First-principles data

Formula & Space group & System & experimental value & Functional & Calculated band gap [eV] \\
\hline
NaLi₂YSb₂ & P3̄m1, #164 & - & - & HSE06 & 0.4 \\
Bi4V2O11 & P21/c & - & - & HSE06 & 3.5 \\
V₃W₃Cr₂(010) surface & Immm, #71 & 10.7 Å film & - & r²SCAN & 0.0 \\
TcClF₃ & P6₃/m, #176 & - & - & r2SCAN+rVV10 & 1.6 \\
Cs3Bi2I6Cl3 & P-3m1 & on the r2SCAN+rVV10 structure & optical gap 2.07 eV & G0W0 from r2SCAN & 3.5 \\
C₆H₁₅N₃O₇ & C2/c, #15 & - & - & HSE06 & 5.7 \\
La₂Lu₄CuAg & I4mm, #107 & - & - & r²SCAN & 0.0 \\
LiNbIrGa & F-43m & - & - & HSEsol & 1.0 \\
Ni₂ZnGe₃ & P4̄m2, #115 & - & - & r²SCAN & 0.0 \\
ordered Sr₀.₃₇₅Ca₀.₆₂₅(112̄0) surface & R3̄m, #166 & 4.0 Å film & - & HSE06 & 0.0 \\
CdAl₂S₄ & R3̄m, #166 & - & CdAl2S4 (I-4): band gap 3.82 eV (single crystal, 295 K, transmittance and reflectance) & evGW0@r2SCAN & 2.9 \\
C₁₀H₈N₆ & P2₁/c, #14 & - & - & SCAN0 & 4.9 \\
LiAgIn₂Se₃Te & P1, #1 & - & - & HSE06 & 1.7 \\
YFe₃(BO₃)₄ & P3₁21, #152 & - & - & HSE06 & 3.8 \\
ordered BiSBr₀.₅I₀.₂₅Cl₀.₂₅ & Fmm2, #42 & - & - & HSE06+D3 & 2.2 \\
BaSnS₂ & Pm, #6 & - & BaSnS2 (monoclinic, P21/c): band gap 2.4 eV & r2SCAN+rVV10 & 1.0 \\
TiNbPt₁₄ & P4/mmm, #123 & - & - & r²SCAN & 0.0 \\
Ba₈Ga₈O₁₉ & C2/m, #12 & - & - & HSE06 & 2.5 \\
ordered Hg₀.₂₅Zn₀.₇₅Se & Pmn2₁, #31 & - & - & r2SCAN+rVV10 & 1.1 \\
ZnTa4Te4Se4 & F-43m & - & - & HSE06 & 0.8 \\
LaPd₅Al₂(100) surface & I4/mmm, #139 & 4.2 Å film & - & HSE06 & 0.0 \\
Na₂ZnGeO₄ & Pc, #7 & - & - & r²SCAN & 3.3 \\
C₁₃H₁₈N₄O₃S & P1̄, #2 & - & - & HSE06 & 3.4 \\
TiSb3C8N8H20F24 & P1 & - & - & HSE06 & 2.9 \\